Computed values

Crystal & Space group & Theory & Volume [Å³ per atom] & measured \\
\hline
AgGa5S8 & P-42m & DFT-r2SCAN & 22 & - \\
Cs2KSc3Te6 & C2/m, monoclinic & DFT-PBEsol & 34 & - \\
LuNiO2 & P21/m, monoclinic & r²SCANh & 14 & - \\
HgRu2P & Cmcm & PET-OMat-S (machine-learned potential) & 16 & - \\
La4Sn2O & I4/mmm, tetragonal & DFT-r2SCAN & 30 & - \\
TaRh4Zn2 & Cmmm, orthorhombic & DFT-r2SCAN & 14 & - \\
GeSe & Cmcm & r²SCAN+D4 & 27 & GeSe (Pnma): volume = 22.57 Å³/atom (diffraction) \\
Hf2InN & P63/mmc, hexagonal & DFT-r2SCAN & 17 & - \\
Li3Ce2MnS6 & C2/m, monoclinic & DFT-r2SCAN & 20 & - \\
magnesioferrite (MgFe2O4) & - & r²SCAN+U & 11 & volume = 10.43 Å³/atom (diffraction) \\
SrMg3I8 & R-3m, rhombohedral & r²SCAN+rVV10 & 37 & - \\
Cu3SbTe3Se & Cm, monoclinic & PET-OMAD-S (machine-learned potential) & 26 & - \\